Simulation summary

Compound & Symmetry & Case & observed & Functional & Result \\
\hline
CaPtAu & Imma & - & - & DFT (r2SCAN) & energy above the convex hull 49 meV/atom; cohesion energy 4.57 eV per atom; density of states at the Fermi level 0.29 per eV per atom; γ$_{band}$ 2.01 mJ/(mol K²); density 12.11 g/cm3; formation energy per atom including spin-orbit coupling -0.842 eV per atom \\
TiNbSe & P4/nmm & two-dimensional crystal, 1L & - & PBEsol+DMFT & electronic specific-heat coefficient γ 4.257 mJ/(mol K²) \\
Ba$_2$Pt$_4$AuGa$_3$ & P-4m2 & - & - & DFT (r2SCAN) & energy above the convex hull 103 meV/atom; cohesion energy 4.66 eV per atom; density of states at the Fermi level 0.41 per eV per atom; γ$_{band}$ 9.8 mJ/(mol K²); density 11.37 g/cm3; formation energy per atom including spin-orbit coupling -0.753 eV per atom \\
CoRh4Al5 & P4/mmm & - & - & DFT (r2SCAN) & energy above the convex hull 2 meV/atom; cohesion energy 5.48 eV per atom; density of states at the Fermi level 0.21 per eV per atom; γ$_{band}$ 5.0 mJ/(mol K²); density 7.82 g/cm3 \\
Y$_3$Pd$_2$Si$_4$ & C2/m & - & - & DFT (r2SCAN) & energy above the convex hull 20 meV/atom; cohesion energy 5.33 eV per atom; density of states at the Fermi level 0.38 per eV per atom; γ$_{band}$ 8.10 mJ/(mol K²); density 5.55 g/cm3 \\
Cu$_2$SnF$_8$ & C2/m & - & - & DFT (r2SCAN) & isochoric molar heat capacity at 50 K 52 J/(mol K); isochoric molar heat capacity at 100 K 120 J/(mol K); isochoric molar heat capacity at 200 K 197 J/(mol K); isochoric molar heat capacity at 298 K 231 J/(mol K); isochoric molar heat capacity at 600 K 262 J/(mol K); isochoric molar heat capacity at 1000 K 270 J/(mol K) \\
calcium metatantalate (CaTa2O6) & C2/m & - & - & DFT (r2SCAN) & entropy of lattice vibrations at 50 K 12.6 J/(mol K); entropy of lattice vibrations at 100 K 46.8 J/(mol K); entropy of lattice vibrations at 200 K 119.7 J/(mol K); entropy of lattice vibrations at 298 K 180.9 J/(mol K); entropy of lattice vibrations at 600 K 314.1 J/(mol K); entropy of lattice vibrations at 1000 K 422.1 J/(mol K) \\
NaCl-type thorium mononitride (ThN) & - & - & cohesive energy = 1426 kJ/mol (heats of formation), Sommerfeld coefficient = 3.12 mJ/(mol K²), density = 11.9 g/cm³, formation enthalpy = -391.2 kJ/mol (298.15 K, National Bureau of Standards selected value) & DFT (r2SCAN) & energy above the convex hull 0.0 meV/atom; cohesion energy 7.09 eV per atom; density of states at the Fermi level 0.51 per eV per atom; γ$_{band}$ 2.40 mJ/(mol K²); density 11.83 g/cm3; formation energy per atom including spin-orbit coupling -1.721 eV per atom \\
wurtz-stannite Ag$_2$CdGeS$_4$ & - & - & - & r2SCAN+rVV10, harmonic & upper-to-lower edge frequency ratio of the lowest phonon band gap (r2SCAN, 1 if no gap) 1.19; zero-point vibrational energy (ZPVE) from the r2SCAN meta-GGA 34.1 meV/atom; S$_{vib}$(298 K, r2SCAN) 294.4 J/(mol K) \\
CGa2Mn2Y & P4/mmm & - & - & DFT (r2SCAN) & energy above the convex hull 8 meV/atom; cohesion energy 4.40 eV per atom; density of states at the Fermi level 0.33 per eV per atom; γ$_{band}$ 4.62 mJ/(mol K²); density 6.44 g/cm3 \\
Sc2FeB6 & Pbam & - & - & DFT (r2SCAN) & energy above the convex hull 0.0 meV/atom; cohesion energy 6.30 eV per atom; density of states at the Fermi level 0.17 per eV per atom; γ$_{band}$ 3.60 mJ/(mol K²); density 4.32 g/cm3 \\
Sr3Ag2Ga4 & C2/m & - & - & DFT (r2SCAN) & energy above the convex hull 52 meV/atom; cohesion energy 2.94 eV per atom; density of states at the Fermi level 0.46 per eV per atom; γ$_{band}$ 9.72 mJ/(mol K²); density 5.50 g/cm3 \\
MnCo$_2$Ru & P4/mmm & - & - & DFT (r2SCAN) & energy above the convex hull 145 meV/atom; cohesion energy 4.71 eV per atom; density of states at the Fermi level 0.63 per eV per atom; γ$_{band}$ 5.92 mJ/(mol K²); density 9.23 g/cm3 \\
Yb$_5$Pt$_2$ & C2/c & - & - & DFT (r2SCAN) & energy above the convex hull 0.0 meV/atom; cohesion energy 3.96 eV per atom; density of states at the Fermi level 0.87 per eV per atom; γ$_{band}$ 14.28 mJ/(mol K²); density 11.15 g/cm3; formation energy per atom including spin-orbit coupling -0.891 eV per atom \\
CaCu$_2$Ga$_5$ & Immm & - & - & DFT (r2SCAN) & energy above the convex hull 33 meV/atom; cohesion energy 3.29 eV per atom; density of states at the Fermi level 0.26 per eV per atom; γ$_{band}$ 4.80 mJ/(mol K²); density 6.29 g/cm3 \\
CsLaCdSe$_3$ & Cmcm & - & - & r2SCAN, harmonic, at constant volume & isochoric heat capacity at 298 K from r2SCAN harmonic lattice dynamics 145.8 J/(mol K) \\